Calculated properties

W2SiB [No. 63] / DFT (r2SCAN) / net magnetic moment μ: 0.00 Bohr magnetons per atom
alpha-strontium uranate / r²SCAN+rVV10 / formation enthalpy: -3.50 eV per atom; vs lab value: formation enthalpy -1989.6 kJ/mol, or -3.4368 eV/atom (α, 298.15 K, solution calorimetry)
m-zirconia, at 6 GPa / PET-OMAD-S (machine-learned potential) / Voigt–Reuss–Hill shear modulus: 98.31 GPa / E_Hill: 248.2 GPa / isotropic Poisson ratio (VRH): 0.262 / longitudinal sound velocity vl (polycrystalline): 7.045 km s⁻¹ / aggregate shear-wave velocity VS: 4.000 km s⁻¹ / Debye temperature derived from elastic moduli: 593.5 K; vs lab value: ZrO2 (baddeleyite, P21/c) at ambient pressure: shear modulus 97 GPa; ZrO2 (monoclinic, P21/c) at ambient pressure: Young's modulus 240 GPa (ceramic), Poisson's ratio 0.3 (ceramic); ZrO2 (phase not stated) at ambient pressure: longitudinal speed of sound 7020 m/s (ceramic, sample density 5.70 g/cm3), transverse speed of sound 3660 m/s (ceramic, sample density 5.70 g/cm3)
Cu2IBr [No. 115] / DFT-PBEsol / highest zone-center phonon frequency of the computed cell: 167.2 1/cm / E_mix (ref. CuI and CuBr, both F-43m): 7.529 meV per atom
AuCu3-type YIn3 [Pm-3m], -0.5% biaxial strain in the (001) plane / PET-OMat-S (machine-learned potential) / atomic volume: 25.2 Å^3/atom; vs lab value: unstrained YIn3 (Pm-3m): volume 24.33 Å³/atom (diffraction)
MoCoSi [No. 62] / DFT (r2SCAN) / atomic volume: 12.4 Å^3/atom
PtCu2Au7AlO2 [No. 156] / r²SCAN+rVV10 / spin polarization of the current (negative for minority spin): 0.0 % / Fermi velocity (RMS average): 8.91 10⁵ m/s / minimum directional plasma frequency: 0.54 eV / ρλ: 13.4 10⁻¹⁶ Ω m² / ρλ along the best axis: 9.0 10⁻¹⁶ Ω m² / maximum plasma frequency over all directions: 7.21 eV
ZnCl2 [R-3m] / r²SCAN+rVV10 / formation enthalpy: -1.41 eV per atom; vs lab value: ZnCl2 (phase not stated): formation enthalpy -415 kJ/mol (298 K)
sodium iodide [No. 225] / DFT-PBEsol / incompressibility: 18 GPa; vs lab value: bulk modulus 15.1 GPa (rocksalt, 293 K)
Sr3Sc2P4 [No. 15] / DFT (r2SCAN) / D_calc: 3.17 g/cm^3 / E_coh per atom: 4.41 eV per atom
MgZnSe2 [No. 156] / DFT-PBEsol / lowest zone-centre optic mode frequency (negative when imaginary): 49.12 1/cm / relative permittivity εr (electronic contribution, averaged over directions): 5.978
In3AlN4 [No. 156] / DFT-PBEsol / formation enthalpy: -0.32 eV per atom
B2 IrAl / DFT (r2SCAN) / atomic volume: 13.4 Å^3/atom
KSb3O4I2 [No. 1] / DFT (r2SCAN) / atomic volume: 24.6 Å^3/atom
β-zinc tetraborate / an optimally tuned hybrid (PBE-based) / optimally tuned short-range exact-exchange fraction: 34.4 % / Wannier function spread (tuning orbital): 0.76 Å²
rutile rhodium dioxide / DFT (r2SCAN) / ρ0 × λ (∥ c): 12.59 10⁻¹⁶ Ω m²
Cs2HfO3 [Cmcm] / r²SCAN, of the electrons alone, at long wavelengths / optical birefringence: 0.052 / refractive index n: 1.824
cubic double perovskite Sr2CrRuO6, double counting: following, kelvin: 600 / PBEsol+DMFT at 600 K / share of the density of states projected onto magnetic ions at the poorer gap edge in dynamical mean-field theory (0 if there is no gap or a wide band sets it): 32 %
fergusonite lanthanum niobate [No. 15], at 4 GPa / DFT-PBEsol / incompressibility: 153 GPa; vs lab value: LaNbO4 (C2/c) at ambient pressure: bulk modulus 111 GPa
ZrGa2 [No. 139] / DFT (r2SCAN) / atomic volume: 17.9 Å^3/atom; vs lab value: ZrGa2 (Cmmm): volume 17.69 Å³/atom (diffraction)
lithium calcium silicate [No. 121] / DFT (r2SCAN) / D_calc: 2.97 g/cm^3 / E_hull (compound itself excluded from the hull): -19 meV per atom / E_coh per atom: 5.57 eV per atom
TlAgCdSe2 [I-4m2] / an optimally tuned hybrid with spin-orbit coupling / theoretical energy band gap: 1.47 eV
Mn3FeSb4 [No. 64] / DFT (r2SCAN) / largest atomic magnetic moment: 3.81 μB / magnetization: 0.95 T / magnitude of the spin polarisation of the Fermi-level density of states: 3 %
Zn2SSe [No. 115], +3% biaxial strain in the (001) plane / DFT (LDA) / strain-induced change in total energy: 9.954 meV per atom / direction-averaged in-plane stress σip (positive for tension): 2.570 GPa
LiAlSi2S6 [No. 21] / r²SCANh / theoretical energy band gap: 4.07 eV
LiMgIn5 [No. 123] / DFT (r2SCAN) / total solar absorptance of a smooth, flat surface: 16 % / −Re(ε)/Im(ε) at a wavelength of 250 nm: 3.84 / R at 250 nm: 83 % / T_vis (daylight, 10 nm thick film): 16 % / polarization contrast in reflectance at 250 nm: 0 points / middle principal plasma frequency normalised by the highest: 0.95
La3Ni2O6 [I4/mmm] / DFT-PBE / D_calc: 6.78 g/cm^3 / E_hull (compound itself excluded from the hull): 66 meV per atom / E_coh per atom: 6.22 eV per atom / density of states at the Fermi energy: 0.33 per eV per atom
half-Heusler NaMgP / r²SCAN+rVV10 / D_calc: 2.07 g/cm^3 / E_hull (compound itself excluded from the hull): 91 meV per atom / E_coh per atom: 2.83 eV per atom
RbMn4AsSe3 [No. 38], transition: Néel / r²SCAN+rVV10 fit to orders, Monte Carlo / Néel temperature from energy mapping: 466 K
SrCeCuO4 [I4mm] / DFT-PBE / formation enthalpy: -2.28 eV per atom
Na2HgO2 [I4/mmm] / DFT (r2SCAN) / net magnetic moment μ: 0.00 Bohr magnetons per atom
CuPO2F2 [No. 63] / hybrid DFT (HSE06) / theoretical energy band gap: 3.71 eV